Formula; Symmetry; Case; Theory; Remark; Result; experiment
cubic Ta3Nb4V; Im-3m; -; r²SCAN; -; "maximum on-site magnetic moment 1.75 μB; saturation magnetization 0.00 T; absolute DOS spin polarization at EF 0.0 %; energy by which FM order is favored over the best competing order -64 meV per magnetic atom"; -
Hf3Ni2Ge3; Cmcm; -; r2SCAN+rVV10; -; "current spin polarisation (positive for majority spin) 0.0 %; root-mean-square Fermi speed ⟨v_F²⟩^(1/2) 3.78 10⁵ m/s; smallest principal plasma frequency 2.87 eV; ρ0λ 19.3 10⁻¹⁶ Ω m²; best-axis ρλ product 16.4 10⁻¹⁶ Ω m²; ρλ along the worst axis 23.3 10⁻¹⁶ Ω m²"; -
rock salt LiBr; Fm-3m; -; PET-OMAD-S (machine-learned potential); -; volume 19.8 Å3/atom; volume 20.81 Å³/atom (diffraction)
orthorhombic BaO; Cmcm; -; HSE06; -; computed Eg^dir 3.41 eV; BaO (NaCl type, Fm-3m): smallest direct gap 3.98 eV (single crystal, 2 K, direct gap at X point)
trigonal ZrSiC2; P3m1; under biaxial strain of -4.5% in the (0001) plane, other dimensions fixed; r²SCAN; -; "E_strained − E_unstrained 67.92 meV atom⁻¹; mean in-plane stress σ∥ (positive = tensile) -19.70 GPa"; -
monoclinic FeO; C2/c; -; derived from harmonic phonons (r2SCAN+U, with PBEsol+U's Born charges); -; harmonic volumetric phonon heat capacity ρc_v at 298 K calculated with r²SCAN+U 3.38 MJ/(m³·K); -
RbMn2CuAs2; I4/mmm; -; r²SCAN; -; "maximum on-site magnetic moment 4.08 μB; saturation magnetization 0.00 T; energy by which FM order is favored over the best competing order -367 meV per magnetic atom"; -
rock salt LiCl; -; under 4 GPa; r²SCAN; -; mh* (harmonic average over directions) 1.202 mₑ; -
tetragonal ScCrO4; I41/amd; -; r2SCAN+U; -; ρ 3.84 g/cm^3; -
D022 HfAl3; -; -; PBEsol, quasi-harmonic to first order; -; "average linear thermal expansion coefficient at room temperature (PBEsol) 10.4 10⁻⁶/K; DFT-PBEsol average linear TEC in the range 300–1000 K 11.3 10⁻⁶/K; average Grüneisen parameter at room temperature (PBEsol) 1.54"; -
wurtzite BeSe; -; -; GGA-PBEsol; -; volume 16.8 Å3/atom; -
corundum-type In2O3; R-3c; (0001) surface, 12.3 Å film; GGA-PBE; -; computed minimum direct energy gap 1.223 eV; bulk In2O3 (cubic bixbyite, Ia-3): optical gap 3.75 eV
rutile-type IrO2; -; -; GGA-PBEsol; -; DOS near EF (about ±0.2 eV) 0.475 states/eV per atom; -
hexagonal Pd2CuIn; P-6m2; -; PET-OMAD-S (machine-learned potential); -; lowest q = 0 optical phonon frequency ν_opt (minus sign if imaginary) 81.52 cm^-1; -
monoclinic CoBiTe; P2/m; +2.4% strain along the [100] axis, no transverse cell relaxation; GGA-PBE; -; "DOS near EF (about ±0.2 eV) 0.585 states/eV per atom; E_strained − E_unstrained 4.854 meV atom⁻¹; stress along the uniaxial loading direction (positive for tension) 2.780 GPa"; -
Ca3CoScO6; R-3c; element: Ca; a learned potential, harmonic, on a structure that the potential relaxed and DFT didn't; -; "lowest Γ-point optical phonon frequency from a machine-learned potential (negative if imaginary) 170 cm^-1; MLIP highest zone-center phonon frequency without the non-analytical correction 649 cm^-1; MLIP-predicted frequency of the softest cell-doubling mode (negative for an unstable mode) 105 cm^-1; frequency of the most unstable phonon mode with a machine-learned interatomic potential (negative, or 0 if all modes are stable) 0 cm^-1; highest phonon frequency from a machine-learned interatomic potential 681 cm^-1; mean phonon frequency ⟨ω⟩ (MLIP) 361 cm^-1"; -
tetragonal SrZnPF; P4/nmm; -; GGA-PBE; -; volume 18.6 Å3/atom; volume 18.31 Å³/atom (diffraction)
tetragonal ZrCu2Si2; I4/mmm; -; r2SCAN, from the Fermi surface; -; average Drude plasma frequency 2.96 eV; -
Sr3Ir4Sn4; I-43m; -; r2SCAN+rVV10; -; "ρ 9.48 g/cm^3; signed distance to the hull of all other phases (positive above) -25 meV atom⁻¹; E_coh 5.13 eV per atom; DOS at the Fermi level 0.69 per eV per atom"; -
NaCaTiOsO6; P21; -; r2SCAN+U; -; net magnetization 0.00 μB per atom; -
orthorhombic K3NbSe4; Pnma; -; r2SCAN+rVV10 with independent particles and HSE06's gap, where absorption reaches 1 per μm; -; photon energy at α = 1 × 10⁴ cm⁻¹ 2.89 eV; -
marcasite FeS2; -; -; GGA-PBEsol; -; "lowest q = 0 optical phonon frequency ν_opt (minus sign if imaginary) 209.0 cm^-1; average lattice thermal conductivity at room temperature 69.24 W/mK; isotropic average of the lattice thermal conductivity tensor at room temperature in the absence of isotopic disorder 75.41 W/mK"; FeS2 (pyrite, Pa-3): thermal conductivity 37.9 W/(m K) (273 K)
NaZnAs; P4/nmm; -; PET-OMAD-S (machine-learned potential); -; volume 20.0 Å3/atom; -
tetragonal Hf2Pd2GaBi; P-4m2; -; r²SCAN; -; "ρ 11.34 g/cm^3; signed distance to the hull of all other phases (positive above) 35 meV atom⁻¹; E_coh 4.93 eV per atom"; -
tetragonal Sm2Au2Cd; P4/mbm; -; r²SCAN; 4f moments left out; net magnetization 0.00 μB per atom; -
Ho3TaO7; C2221; -; r²SCAN; -; "electronic part of the relative permittivity (εel) 4.21; lowest Γ-point optical vibrational wavenumber 71 cm^-1; maximum zone-center phonon frequency with LO-TO splitting 900 cm^-1; average polar-mode frequency ⟨ω⟩ 198 cm^-1"; -
orthorhombic MgSn3O4; Pmm2; free-standing 2D crystal, 2-layer; SevenNet-l3i5+D3(BJ) (machine-learned potential); -; cleavage energy Ecl 0.41 J m-2; -
hexagonal KBa4Zn2Al3Bi; P-6m2; -; GGA-PBEsol; -; "ρ 5.00 g/cm^3; DOS at the Fermi level 0.26 per eV per atom"; -
tetragonal InAl2Sb3; I-4m2; -; PBE0@PBE; -; computed electronic band gap 2.06 eV; -
tetragonal Na4CrH5; P4/nmm; -; r²SCAN; -; "ρ 1.78 g/cm^3; E_coh 2.05 eV per atom; DOS at the Fermi level 0.06 per eV per atom"; -
rhombohedral Mn2Co5Sb; R-3m; -; r²SCAN; -; "ρ 8.72 g/cm^3; E_coh 4.18 eV per atom; DOS at the Fermi level 0.457 per eV per atom"; -
rhombohedral Li2CeCu2Si2; R-3m; -; r2SCAN+rVV10; -; "ρ 4.94 g/cm^3; signed distance to the hull of all other phases (positive above) 25 meV atom⁻¹; E_coh 4.05 eV per atom; DOS at the Fermi level 0.54 per eV per atom"; -